DFT results

| Formula | Space group | System | measured | Method | Result |
|---|---|---|---|---|---|
| C14H14N4O4 | #2 | (100) biaxial strain, ε_∥ = +4.5%, ε_⊥ = 0 | - | GAM | theoretical smallest direct gap 1.685 eV |
| In2Ga2AlN5 | R3m | - | - | hybrid DFT (HSE06) | theoretical smallest direct gap 1.596 eV |
| bcc argon | - | - | Ar (Fm-3m): band gap = 14.2 eV (exciton series limit in absorption and reflection) | HISS | theoretical smallest direct gap 11.07 eV |
| cubic diamond (carbon) | - | - | smallest direct gap = 7.02 eV (diamond, single crystal, 295 K, reflectance) | hybrid DFT (HSE06) | theoretical smallest direct gap 6.997 eV |
| Mg2O3Zn | #11 | - | - | HLE16 | theoretical smallest direct gap 4.475 eV |
| BrTeTl3 | #12 | (100) biaxial strain, ε_∥ = +3%, ε_⊥ = 0 | - | GW (G₀W₀@HSE06) | theoretical smallest direct gap 1.392 eV |
| Ag2BInSe4 | #82 | - | - | WC | theoretical smallest direct gap 0.774 eV |
| O3PdTe | #11 | (001) biaxial strain, ε_∥ = +1%, ε_⊥ = 0 | - | evGW0@r²SCAN | theoretical smallest direct gap 2.444 eV |
| Ca2AlBiO6 | Fm-3m | - | - | DFT (r2SCAN) | theoretical smallest direct gap 1.267 eV |
| BrFGa | #2 | - | - | GW (G₀W₀@PBEsol) | theoretical smallest direct gap 4.455 eV |
| B3Ga2N5 | #8 | -1.5% biaxial strain parallel to (010) | - | evGW0@PBEsol | theoretical smallest direct gap 5.266 eV |
| Al4NP3 | #160 | (11-20) surface plane, film 7.4 angstroms in thickness | - | optB88-vdW | theoretical smallest direct gap 1.869 eV |
| Al5As4Sb | I-4 | +2.25% uniaxial strain along [001], other dimensions held | - | hybrid DFT (HSE06) | theoretical smallest direct gap 2.336 eV; hole mass (harmonic mean over directions) 0.250 m_e; energy relative to the unstrained cell 4.052 meV/atom; uniaxial stress, positive in tension 2.397 GPa |
| CsK3Cl4 | Cmmm | +3% biaxial strain in the (010) plane | - | hybrid DFT (HSE06) | theoretical smallest direct gap 6.049 eV; energy relative to the unstrained cell 6.628 meV/atom; mean in-plane stress, positive in tension 0.925 GPa |
| C6H9FO4 | #19 | - | - | revM06 | theoretical smallest direct gap 8.047 eV |
| beta-krypton difluoride | - | - | - | DD-RSH-CAM | theoretical smallest direct gap 8.622 eV |
| C4H5N3Se | #2 | pressurized to 4.5 GPa | - | vdW-DF | theoretical smallest direct gap 3.017 eV |
| CaGe3S4 | #6 | (010) biaxial strain, ε_∥ = +2.4%, ε_⊥ = 0 | - | hybrid DFT (HSE06) | theoretical smallest direct gap 1.222 eV |
| wurtzite magnesium selenide | - | - | MgSe (zinc blende, F-43m): band gap = 4.05 eV (300 K) | DD-r²SCANH | theoretical smallest direct gap 4.512 eV |
| CaMg2Se3 | #71 | - | - | evGW0@r²SCAN | theoretical smallest direct gap 3.774 eV |
| NaAlH4 | Cmcm | on the lattice of NaGaH4 | - | optB88-vdW | theoretical smallest direct gap 5.186 eV |
| Ag2In2S3Se | #5 | - | - | rev-vdW-DF2 | theoretical smallest direct gap 0.254 eV |
| PtSe6SnZr | #156 | - | - | HSE06+D3 | theoretical smallest direct gap 1.440 eV |
| S2SeTeW2 | #156 | -1% biaxial strain parallel to (0001) | - | GW (G₀W₀@LDA) | theoretical smallest direct gap 1.791 eV |